At the r²SCANh level, In₈Cu₇KS₁₆ (I4̄, no. 82) shows a theoretical bandgap of 1.1 eV.
According to DFT (r2SCAN), Ru₂NaRb₂CsO₈ (P3̄m1, no. 164) has a theoretical bandgap of 1.3 eV.
At the HISS level, ordered TaAs₀.₅P₀.₅ (Pmc2₁, no. 26) (in the unit cell of Mo₂AsP) shows a theoretical bandgap of 0.0 eV.
At the DFT-PBEsol level, AlAgZr (P6̄m2, no. 187) (+0.75% uniaxial strain parallel to [0001]) shows a theoretical bandgap of 0.0 eV.
According to hybrid DFT (HSE06), AlCs₆As₃ (P2₁/m, no. 11) has a theoretical bandgap of 1.4 eV.
According to hybrid DFT (HSE06), AgHgTeI (R3m) has a theoretical bandgap of 0.7 eV.
At the DFT (r2SCAN) level, Sn₄Sr₂Te₅S (C2/m, no. 12) shows a theoretical bandgap of 0.7 eV.
According to DFT-PBEsol, Cu2SnTe3 (Imm2) (+0.8% biaxial strain in the (001) plane) has a theoretical bandgap of 0.0 eV.
At the hybrid DFT (HSE06) level, wurtzite zinc oxide shows a theoretical bandgap of 2.5 eV. In the lab, it shows a band gap of 3.2 eV (bulk).
According to hybrid DFT (HSE06), Ag₈CuCo (Cmmm, no. 65) (in the unit cell of CoCuPt₈) has a theoretical bandgap of 0.0 eV.
At the LDA (VWN) level, PtTiS₂Se₂ (P3̄m1, no. 164) shows a theoretical bandgap of 0.0 eV.
According to DD-RSH-CAM with spin-orbit coupling, defect chalcopyrite mercury gallium selenide (based on the r²SCAN-rVV10 crystal structure) has a theoretical bandgap of 2.1 eV. When it is measured, the band gap is 1.95 eV.
At the HSE06+D3(BJ) level, Sn₂PtS₅Se (P3m1, no. 156) shows a theoretical bandgap of 1.0 eV.
At the hybrid DFT (HSE06) level, SnGa₂Te (I4̄2d, no. 122) shows a theoretical bandgap of 0.7 eV.
At the hybrid DFT (HSE06) level, C8H8Br2CdN2S2 (P-1) shows a theoretical bandgap of 3.8 eV.
At the HISS level, GaAlCo₂Ta₈ (P422, no. 89) (biaxial ε∥ = -2%, (001) plane) shows a theoretical bandgap of 0.0 eV.